First-principles data

Crystal; Space group; System; experimental value; Theory; Remark; Result
Ra₂La₃Cu₂AmO₁₀; Amm2; -; -; r²SCAN+U; -; volume 15.3 Å³/atom
Zr₄CuSb₇; P4bm; -; -; r²SCAN; -; "Zr 4d orbital occupancy per atom 3.2; centroid of the occupied Zr 4d PDOS (E_F = 0) -2.20 eV; Cu 3d orbital occupancy per atom 9.7; centroid of the occupied Cu 3d PDOS (E_F = 0) -3.41 eV; Sb 5s orbital occupancy per atom 1.6; centroid of the occupied Sb 5s PDOS (E_F = 0) -9.53 eV"
Ti₂Ni₂GaSb; I4̄2d; interstitial hydrogen atom (Hᵢ); -; r²SCAN with HSE06 band edges; -; "(+1/0) level relative to the valence band maximum 0.70 eV; (+1/0) level's depth below the conduction band minimum 0.02 eV"
Zr₂Ni₂AlSb; I4̄2d; -; -; r²SCAN; signs depend on the cell's orientation; nonlinear optical coefficient d14 403 pm/V
Ti₄BBi₂; I4/mcm; -; -; r²SCAN; -; E_f -0.42 eV/atom
MgCd₃Cu₆Ga₂; P3m1; -; -; r²SCAN; -; "mass density 8.296 g/cc; average nearest-neighbor distance 2.597 Å; cell parameter a 5.096 Å; unit-cell parameter c 7.852 Å; average bond length from Mg to its 16 closest atoms 2.957 Å; average bond length from Cd to its 16 closest atoms 2.963 Å"
Cd₂GeP₄; Pnma; substitutional nitrogen impurity at the phosphorus site (N_P), growth environment most conducive to this defect, lattice site 4c (0.1, 0.25, 0.42); -; r²SCAN with HSE06 band edges; -; "formation energy in the 0 charge state with the Fermi level at the valence band maximum 1.93 eV; formation energy in the -2 charge state with the Fermi level at the valence band maximum 4.89 eV"
Bi2Te2S; R-3m; -; band gap = 0.22 eV (polycrystal, from the Seebeck coefficient against temperature); HSE06+D3; -; computed E_g 0.44 eV
MgHgI₂; R3̄m; -; -; SevenNet-l3i5 (machine-learned potential); doubtful: it relaxed to a cell whose proportions differ from the given one's by over 8%; "elastic tensor component C11 19.72 GPa; elastic tensor component C12 6.33 GPa; elastic tensor component C13 3.31 GPa; elastic tensor component C33 17.43 GPa; elastic tensor component C44 0.00 GPa"
Sc₅HfAl₆; Immm; -; -; r²SCAN; -; "DOS at E_F with SOC 0.45 per eV per atom; cohesive energy with SOC 4.40 eV/atom"
SrPb₂TeSe₂; Imm2; -; -; r²SCAN; -; E_f -1.15 eV/atom
YPdSn2; P4/nmm; -; -; r²SCAN; -; density of electronic states at ε_F 0.29 per eV per atom
Bi₂MgO₆; P4₂/mnm; -; -; r²SCAN with spin–orbit coupling; The undoped crystal's own electrons and holes change the coefficient by 10 μV/K or more up to 10¹⁹ per cm³ at 300 K, up to 10²⁰ at 600 K and up to 10²⁰ at 900 K, and the second set's often at heavier doping and lower temperature too. Those values, of which some even have their sign reversed, hang on the gap, and on giving electrons and holes the same relaxation time. r2SCAN usually makes a gap too narrow. HSE06 gives these bands a gap of 1.09 eV; "intrinsic σ/τ along the a axis at 300 K 0.10 ×10¹⁸ per Ω m s; intrinsic σ/τ along the a axis at 600 K 0.95 ×10¹⁸ per Ω m s; intrinsic σ/τ along the a axis at 900 K 2.5 ×10¹⁸ per Ω m s; intrinsic c-axis conductivity normalised by the relaxation time τ at 600 K 0.94 ×10¹⁸ per Ω m s; intrinsic c-axis conductivity normalised by the relaxation time τ at 900 K 2.5 ×10¹⁸ per Ω m s"
MgPd₂In₂; P4/mbm; -; -; r²SCAN; -; "ε″ (interband, 3 eV) 9.4; ε″ (interband, 5 eV) 6.3"
Y₂InC; P6₃/mmc; -; -; MS0; -; computed E_g 0.00 eV
Ni₂RhGe; Fmmm; -; -; r²SCAN; -; "ε″ (interband, 0.5 eV) 82; ε″ (interband, 0.75 eV) 53; ε″ (interband, 1 eV) 47; ε″ (interband, 1.25 eV) 40; ε″ (interband, 1.5 eV) 36; ε″ (interband, 2 eV) 32"
Co5B2; Cmmm; -; -; rVV10; doubtful: it relaxed to a cell whose proportions differ from the given one's by over 8%; E_f -0.06 eV/atom
CdGeN₂; I4̄2d; -; -; r²SCAN; -; "frequency of the most intense Raman mode 571 cm^-1; percentage contribution of the strongest mode to the total integrated Raman intensity 75; scattering efficiency per unit path length and solid angle of the strongest Raman peak 290 ×10⁻⁹ per cm per sr; Raman scattering efficiency dS/dΩ summed over all modes 390 ×10⁻⁹ per cm per sr; average electronic dielectric constant 6.28"
YBiRuO6; P-31c; -; -; r²SCAN; -; "logarithmic volume derivative of the magnetic moment -1.47; B 96.9 GPa"
RhPt₄Cu₅; P1̄; -; -; r²SCAN; -; density of electronic states at ε_F 0.62 per eV per atom
MgGeAs₂ (110) (I4̄2d) deposited on AgAlSe₂ (110) (I4̄2d), coincidence cell 2; -; -; -; r²SCAN+rVV10; this method missed its lab check; "valence-band edge of MgGeAs₂ above that of AgAlSe₂ 0.53 eV; conduction-band edge of MgGeAs₂ above that of AgAlSe₂ -0.02 eV"
Ba₂AgGe; P2₁/m; -; -; r²SCAN; -; E_f -0.45 eV/atom
bixbyite Sc₂O₃; Ia3̄; diffusion of the Be_Sc-V_Sc complex, charge state -4; -; r²SCAN; The guest and the vacancy have formal charges of one sign, so they may repel, and be kept together only by the definition; E_mig for 3D diffusion 2.32 eV
Ti₂Pd₂Cu₃; C2/m; -; -; r²SCAN; -; "ω_p 3.26 eV; root-mean-square Fermi velocity 3.30 ×10⁵ m/s; resistivity–mean free path product (ρλ) 16.4 ×10⁻¹⁶ Ω m²; ω_p,min 1.96 eV; largest principal value of ω_p 4.08 eV; resistivity scaling figure of merit ρλ for the best axis 10.2 ×10⁻¹⁶ Ω m²"